| Formula | Symmetry | Case | Theory | Result | lab value |
|---|---|---|---|---|---|
| C54-TiSi₂ | - | +1.5% shear strain between [100] and [001] | DFT (PBEsol) | calculated Eg 0.0 eV | unstrained TiSi2 (Fddd): band gap = 0 eV (a metal, no gap) |
| RbCo2RhCl8 | R-3 | - | r2SCAN+U+rVV10 | E_VBM − E_VBM(opposite spin) 0.00 eV; width of the fully spin-polarized energy window above the CBM 0.12 eV | - |
| Rb2Zn(SeO4)2·6H2O | P21/c | - | r2SCAN meta-GGA | conduction-band effective mass 0.59 mₑ | - |
| HfS₃ | P2₁/m, No. 11 | - | r2SCAN+rVV10 | energy cost of exfoliation per unit area (ΔE_exf) 20.7 meV/Å²; exfoliation energy per atom 47 meV atom⁻¹; ionization potential of the 2D sheet 6.25 eV | - |